Computed values

According to r²SCAN+rVV10, K3CdBr5 (#140) has a calculated E_gap of 3.29 eV.
According to r²SCAN+SOC, a (10-10)-oriented surface of CaHgSn (#186) (12.5 Å film) has a calculated E_gap of 0.00 eV.
At the HSE06 level, ErSc3In2N6 (#156) shows a calculated E_gap of 0.00 eV.
According to r²SCAN, Hf6Zr3O (#36) has a calculated E_gap of 0.00 eV.
At the r²SCAN level, LaYPtZn (#38) shows a calculated E_gap of 0.00 eV.
At the DD-RSH-CAM with spin-orbit coupling level, Tl3CaHgTa3O14 (#166) shows a calculated E_gap of 2.39 eV.
At the HSE06 level, Ag3Cr2TiSe6 (#12) shows a calculated E_gap of 1.02 eV.
According to r²SCAN, a (100)-oriented surface of NbNiSi (#129) (3.5 Å film) has a calculated E_gap of 0.00 eV.
According to HSE06, ZnInAlS4 (#82) has a calculated E_gap of 3.33 eV.
At the r²SCAN level, La2(SeO3)3 (P-1) shows a calculated E_gap of 4.48 eV.
According to DSH, Ba2HgO2Br2 (C2/m) (+2.4% uniaxial strain along [001]) has a calculated E_gap of 6.24 eV.
According to PBEsol, Cu2BiMnSe4 (#121) (on the lattice of Cu2InMnSe4) has a calculated E_gap of 0.00 eV.
At the PBEsol level, NiAgCu3 (#44) shows a calculated E_gap of 0.00 eV.
At the HSE06 level, Th3Sb2N2 (#12) shows a calculated E_gap of 0.12 eV.
According to CAM-B3LYP, Cu2HgSiS4 (#7) (+1.5% shear strain between [001] and [010]) has a calculated E_gap of 4.77 eV.
According to r²SCAN, NaAgCdSeS (#156) (+1.5% uniaxial strain along [1-100]) (remark: doubtful: the gap is so narrow that the bands may be crossed or inverted) has a calculated E_gap of 0.12 eV.
According to HSE06, C6H8CdN10S2 (#14) has a calculated E_gap of 5.36 eV.
At the r²SCAN+rVV10 level, La4IrPtI2 (#10) shows a calculated E_gap of 0.00 eV.
At the HSE06 level, Ba2PaVO6 (Fm-3m) shows a calculated E_gap of 2.62 eV.
According to PBEsol0, Y2CS (R3m) (-1.5% biaxial strain in the (11-20) plane) has a calculated E_gap of 1.61 eV.
As measured, unstrained ScGe2 (Cmcm) has a band gap of 0 eV (a metal, no gap). At the r²SCAN level, ScGe2 (#63) (-2.4% biaxial strain in the (001) plane, other dimensions held) shows a calculated E_gap of 0.00 eV.
At the GW (G0W0 from r²SCAN) level, GeF2 (#62) shows a calculated E_gap of 6.94 eV.
At the HSE06 level, Hf2MnFeRu4 (#139) shows a calculated E_gap of 0.00 eV.
According to r²SCAN, PtCu7Zn4 (#2) has a calculated E_gap of 0.00 eV.